compound; space group; system; functional; remark; cell volume per atom [Å^3/atom]; expt.
CsRbSn2Sb2; P3m1; -; r2SCAN+rVV10; -; 39; -
DyNi2In; Pmma; -; r2SCAN+rVV10; -; 17; -
In2TeS5; P3m1; -; r2SCAN+rVV10; -; 24; -
Be2Si3C4; P-42m; -; HSE06 hybrid DFT; -; 9; -
CuTa2O6; Pmmm; -; r2SCAN+U; -; 12; -
CN2OSe2; P212121; at 2 GPa; rev-vdW-DF2; -; 16; -
C12H8O2S; C2/c; at 0.5 GPa; r2SCAN+D3(BJ); -; 10; C12H8O2S (C2/c) at ambient pressure: volume 10.61 Å³/atom (173 K, diffraction)
SiIBr2; C2/m; -; rev-vdW-DF2; -; 36; -
TlCuPuS3; Cmcm; -; r2SCAN meta-GGA; -; 24; -
Zn3(AsO4)2; C2/c; -; r2SCAN meta-GGA; -; 13; Zn3(AsO4)2 (P21/c): volume 11.87 Å³/atom (diffraction)
Ni6Pd2Sn3Sb; Pmm2; +1% uniaxial strain along [001]; r2SCAN meta-GGA; -; 16; -
Ba2CoWO6; Fm-3m; -; DFT (PBEsol); -; 13; volume 13.30 Å³/atom (diffraction)
Li3LaBi2S6; C2/m; -; r2SCAN meta-GGA; -; 22; -
Te2O3F2; P-1; -; r2SCAN+rVV10; -; 14; -
zinc-blende ZnSe; -; at 0.5 GPa; MACE-MPA-0+D3(BJ) (machine-learned potential); -; 23; ZnSe (F-43m) at ambient pressure: volume 22.55 Å³/atom (diffraction)
MgMn2HgTe4; Pm; -; r2SCAN meta-GGA; not the ground state; 33; -